Calculated properties

Formula & Symmetry & Functional & Remark & Result & expt. \\
\hline
ZrTi$_{2}$Os$_{3}$ & P$\bar{3}$m1 & DFT-PBEsol & - & isotropically averaged linear thermal expansion coefficient (TEC) at 300 K 5.765 10⁻⁶/K; Gruneisen gamma at 300 K 1.721; isobaric heat capacity at 300 K 140.52 J/(mol K); entropy at 298.15 K 178.02 J/(mol K) & - \\
VMo & Pm$\bar{3}$m & PET-OMAD-S (machine-learned potential) & - & isotropically averaged linear thermal expansion coefficient (TEC) at 300 K 6.847 10⁻⁶/K; Gruneisen gamma at 300 K 1.630; isobaric heat capacity at 300 K 46.14 J/(mol K); entropy at 298.15 K 54.00 J/(mol K) & - \\
VMoIr$_{6}$ & Fm$\bar{3}$m & DFT-PBEsol & - & isotropically averaged linear thermal expansion coefficient (TEC) at 300 K 6.529 10⁻⁶/K; Gruneisen gamma at 300 K 2.485; isobaric heat capacity at 300 K 196.16 J/(mol K); entropy at 298.15 K 266.72 J/(mol K) & - \\
CaCN$_{2}$ & R$\bar{3}$m & DFT-PBEsol & doubtful: it relaxed to a cell whose proportions differ from the given one's by over 8% & isotropically averaged linear thermal expansion coefficient (TEC) at 300 K 9.309 10⁻⁶/K; Gruneisen gamma at 300 K 0.976; isobaric heat capacity at 300 K 68.92 J/(mol K); entropy at 298.15 K 70.96 J/(mol K) & heat capacity = 83.24 J/(mol K) (298.15 K), standard entropy = 81.6 J/(mol K) (F5_1, 298 K) \\
MgSeO & P213 & DFT-r2SCAN & - & isotropically averaged linear thermal expansion coefficient (TEC) at 300 K 12.79 10⁻⁶/K; Gruneisen gamma at 300 K 1.366; isobaric heat capacity at 300 K 65.64 J/(mol K); entropy at 298.15 K 73.86 J/(mol K) & - \\
chalcopyrite CuBSe$_{2}$ & - & PET-OMAD-S (machine-learned potential) & - & isotropically averaged linear thermal expansion coefficient (TEC) at 300 K 7.829 10⁻⁶/K; Gruneisen gamma at 300 K 1.056; isobaric heat capacity at 300 K 85.56 J/(mol K); entropy at 298.15 K 108.32 J/(mol K) & - \\
Ba$_{2}$ZrGeO$_{6}$ & Fm$\bar{3}$m & DFT-r2SCAN & - & isotropically averaged linear thermal expansion coefficient (TEC) at 300 K 7.913 10⁻⁶/K; Gruneisen gamma at 300 K 1.645; isobaric heat capacity at 300 K 203.8 J/(mol K); entropy at 298.15 K 210.5 J/(mol K) & - \\
HfGe & Fm$\bar{3}$m & DFT-PBEsol & - & isotropically averaged linear thermal expansion coefficient (TEC) at 300 K 8.207 10⁻⁶/K; Gruneisen gamma at 300 K 1.525; isobaric heat capacity at 300 K 48.10 J/(mol K); entropy at 298.15 K 68.62 J/(mol K) & - \\
ZrOs & R$\bar{3}$m & DFT-PBEsol & - & isotropically averaged linear thermal expansion coefficient (TEC) at 300 K 5.647 10⁻⁶/K; Gruneisen gamma at 300 K 1.676; isobaric heat capacity at 300 K 47.82 J/(mol K); entropy at 298.15 K 65.48 J/(mol K) & - \\
antifluorite Mg$_{2}$Ge & Fm$\bar{3}$m & DFT-PBEsol & - & isotropically averaged linear thermal expansion coefficient (TEC) at 300 K 15.31 10⁻⁶/K; Gruneisen gamma at 300 K 1.371; isobaric heat capacity at 300 K 70.65 J/(mol K); entropy at 298.15 K 89.01 J/(mol K) & linear thermal expansion coefficient = 15 10⁻⁶/K (300 K, quoted from Chung et al.), Grüneisen parameter = 1.38 (high-temperature value, thermal expansion), heat capacity = 16.62 cal/(mol K) (298 K), standard entropy = 20.67 cal/(mol K) (298 K) \\
Rh & Fm-3m & PET-OMAD-S (machine-learned potential) & - & isotropically averaged linear thermal expansion coefficient (TEC) at 300 K 8.422 10⁻⁶/K; Gruneisen gamma at 300 K 2.409; isobaric heat capacity at 300 K 23.83 J/(mol K); entropy at 298.15 K 29.74 J/(mol K) & linear thermal expansion coefficient = 8.5 10⁻⁶/K (electrodeposit), Grüneisen parameter = 2.26 (at normal volume (V/V0 = 1)), heat capacity = 5.98 cal/(mol K) (fcc, 298 K), standard entropy = 31.6 J/(mol K) (298.15 K) \\
Ru$_{2}$AlSn & P4/mmm & DFT-r2SCAN & - & isotropically averaged linear thermal expansion coefficient (TEC) at 300 K 8.800 10⁻⁶/K; Gruneisen gamma at 300 K 2.187; isobaric heat capacity at 300 K 94.88 J/(mol K); entropy at 298.15 K 116.40 J/(mol K) & - \\
Ta$_{2}$WN$_{3}$ & R32 & PET-OMAD-S (machine-learned potential) & - & isotropically averaged linear thermal expansion coefficient (TEC) at 300 K 5.417 10⁻⁶/K; Gruneisen gamma at 300 K 1.770; isobaric heat capacity at 300 K 117.48 J/(mol K); entropy at 298.15 K 115.08 J/(mol K) & - \\
ordered NbAs$_{0.75}$P$_{0.25}$ & C2 & DFT-r2SCAN & - & isotropically averaged linear thermal expansion coefficient (TEC) at 300 K 6.180 10⁻⁶/K; Gruneisen gamma at 300 K 1.495; isobaric heat capacity at 300 K 45.48 J/(mol K); entropy at 298.15 K 51.90 J/(mol K) & - \\
SrPd$_{2}$As$_{2}$ & Fmmm & PET-OMAD-S (machine-learned potential) & - & isotropically averaged linear thermal expansion coefficient (TEC) at 300 K 16.51 10⁻⁶/K; Gruneisen gamma at 300 K 2.051; isobaric heat capacity at 300 K 124.20 J/(mol K); entropy at 298.15 K 206.35 J/(mol K) & SrPd2As2 (I4/mmm): heat capacity = 124 J/(mol K) (300 K, relaxation calorimetry) \\
MgSnP2 & I-42d & DFT-PBEsol & - & isotropically averaged linear thermal expansion coefficient (TEC) at 300 K 3.242 10⁻⁶/K; Gruneisen gamma at 300 K 0.397; isobaric heat capacity at 300 K 88.92 J/(mol K); entropy at 298.15 K 115.76 J/(mol K) & - \\
thortveitite-type Y$_{2}$Si$_{2}$O$_{7}$ & - & PET-OMAD-S (machine-learned potential) & - & isotropically averaged linear thermal expansion coefficient (TEC) at 300 K 1.452 10⁻⁶/K; Gruneisen gamma at 300 K 0.267; isobaric heat capacity at 300 K 191.6 J/(mol K); entropy at 298.15 K 188.0 J/(mol K) & linear thermal expansion coefficient = 4.73 10⁻⁶/K (powder, 298.15 to 1773.15 K, high-temperature X-ray diffraction) \\
TaAs$_{2}$ & P$\bar{1}$ & PET-OMAD-S (machine-learned potential) & - & isotropically averaged linear thermal expansion coefficient (TEC) at 300 K 6.878 10⁻⁶/K; Gruneisen gamma at 300 K 1.248; isobaric heat capacity at 300 K 70.83 J/(mol K); entropy at 298.15 K 94.11 J/(mol K) & - \\
Nb$_{3}$Sb & Pm$\bar{3}$n & PET-OMAD-S (machine-learned potential) & - & isotropically averaged linear thermal expansion coefficient (TEC) at 300 K 8.024 10⁻⁶/K; Gruneisen gamma at 300 K 1.825; isobaric heat capacity at 300 K 95.96 J/(mol K); entropy at 298.15 K 131.72 J/(mol K) & Nb0.75Sb0.25 (alloy, Pm-3n): heat capacity = 24.45 J/(mol K) (300 K, heat-pulse calorimetry) \\
ilmenite-type MgGeO3 & R-3 & PET-OMAD-S (machine-learned potential) & - & isotropically averaged linear thermal expansion coefficient (TEC) at 300 K 7.328 10⁻⁶/K; linear thermal expansivity normal to the c-axis at 300 K 7.505 10⁻⁶/K; c-axis coefficient of thermal expansion (CTE) at 300 K 6.975 10⁻⁶/K; Gruneisen gamma at 300 K 1.232; isobaric heat capacity at 300 K 90.75 J/(mol K); entropy at 298.15 K 72.25 J/(mol K) & linear thermal expansion coefficient = 7.77 10⁻⁶/K (333 K, X-ray powder diffraction), linear thermal expansion coefficient = 6.84 10⁻⁶/K (in the basal plane, 315 K, X-ray powder diffraction); MgGeO3 (phase not stated): standard entropy = 70.5 J/(mol K) (298 K) \\
ordered RuAl$_{0.5}$Ga$_{0.5}$ & P4/mmm & DFT-PBEsol & - & isotropically averaged linear thermal expansion coefficient (TEC) at 300 K 8.835 10⁻⁶/K; Gruneisen gamma at 300 K 2.049; isobaric heat capacity at 300 K 47.46 J/(mol K); entropy at 298.15 K 57.02 J/(mol K) & - \\
B$_{2}$AsP & Cm & DFT-r2SCAN & - & isotropically averaged linear thermal expansion coefficient (TEC) at 300 K 3.304 10⁻⁶/K; Gruneisen gamma at 300 K 0.746; isobaric heat capacity at 300 K 63.36 J/(mol K); entropy at 298.15 K 50.12 J/(mol K) & - \\
ZrGeO$_{4}$ & I4$_{1}$/a & DFT-PBEsol & - & isotropically averaged linear thermal expansion coefficient (TEC) at 300 K 4.432 10⁻⁶/K; Gruneisen gamma at 300 K 1.020; isobaric heat capacity at 300 K 108.84 J/(mol K); entropy at 298.15 K 96.54 J/(mol K) & - \\
Sn$_{3}$C$_{5}$ & P$\bar{4}$3m & PET-OMAD-S (machine-learned potential) & - & isotropically averaged linear thermal expansion coefficient (TEC) at 300 K 5.391 10⁻⁶/K; Gruneisen gamma at 300 K 1.265; isobaric heat capacity at 300 K 138.64 J/(mol K); entropy at 298.15 K 133.68 J/(mol K) & - \\
rock-salt SnSe & - & DFT (LDA) & - & isotropically averaged linear thermal expansion coefficient (TEC) at 300 K 17.82 10⁻⁶/K; Gruneisen gamma at 300 K 2.171; isobaric heat capacity at 300 K 50.62 J/(mol K); entropy at 298.15 K 91.60 J/(mol K) & SnSe (Pnma): standard entropy = 88.7 J/(mol K) (298 K); SnSe (orthorhombic, Pnma): heat capacity = 12.7 cal/(mol K) (300 K) \\
ordered CoSi$_{0.75}$Ge$_{1.25}$ & P$\bar{4}$3m & DFT-r2SCAN & - & isotropically averaged linear thermal expansion coefficient (TEC) at 300 K 11.82 10⁻⁶/K; Gruneisen gamma at 300 K 1.929; isobaric heat capacity at 300 K 70.26 J/(mol K); entropy at 298.15 K 82.59 J/(mol K) & - \\
half-Heusler ScPtSb & - & PET-OMAD-S (machine-learned potential) & - & isotropically averaged linear thermal expansion coefficient (TEC) at 300 K 8.541 10⁻⁶/K; Gruneisen gamma at 300 K 1.540; isobaric heat capacity at 300 K 71.79 J/(mol K); entropy at 298.15 K 105.48 J/(mol K) & - \\
CuAu-ordered AlGaN2 & P-4m2 & DFT-r2SCAN & - & isotropically averaged linear thermal expansion coefficient (TEC) at 300 K 3.231 10⁻⁶/K; Gruneisen gamma at 300 K 0.807; isobaric heat capacity at 300 K 64.84 J/(mol K); entropy at 298.15 K 51.20 J/(mol K) & - \\
MoP & P-6m2 & DFT-PBEsol & - & isotropically averaged linear thermal expansion coefficient (TEC) at 300 K 5.172 10⁻⁶/K; linear thermal expansivity normal to the c-axis at 300 K 5.326 10⁻⁶/K; c-axis coefficient of thermal expansion (CTE) at 300 K 4.864 10⁻⁶/K; Gruneisen gamma at 300 K 1.454; isobaric heat capacity at 300 K 42.74 J/(mol K); entropy at 298.15 K 41.00 J/(mol K) & - \\
SrSi$_{2}$ & P4$_{3}$32 & PET-OMAD-S (machine-learned potential) & - & isotropically averaged linear thermal expansion coefficient (TEC) at 300 K 9.168 10⁻⁶/K; Gruneisen gamma at 300 K 0.978; isobaric heat capacity at 300 K 67.95 J/(mol K); entropy at 298.15 K 89.76 J/(mol K) & - \\
CdSnSe$_{2}$ & P4/mmm & DFT-PBEsol & - & isotropically averaged linear thermal expansion coefficient (TEC) at 300 K 19.67 10⁻⁶/K; Gruneisen gamma at 300 K 2.206; isobaric heat capacity at 300 K 102.04 J/(mol K); entropy at 298.15 K 181.12 J/(mol K) & - \\
Mg2PN3 & Cmc21 & DFT-r2SCAN & - & isotropically averaged linear thermal expansion coefficient (TEC) at 300 K 4.645 10⁻⁶/K; Gruneisen gamma at 300 K 0.934; isobaric heat capacity at 300 K 94.32 J/(mol K); entropy at 298.15 K 71.16 J/(mol K) & - \\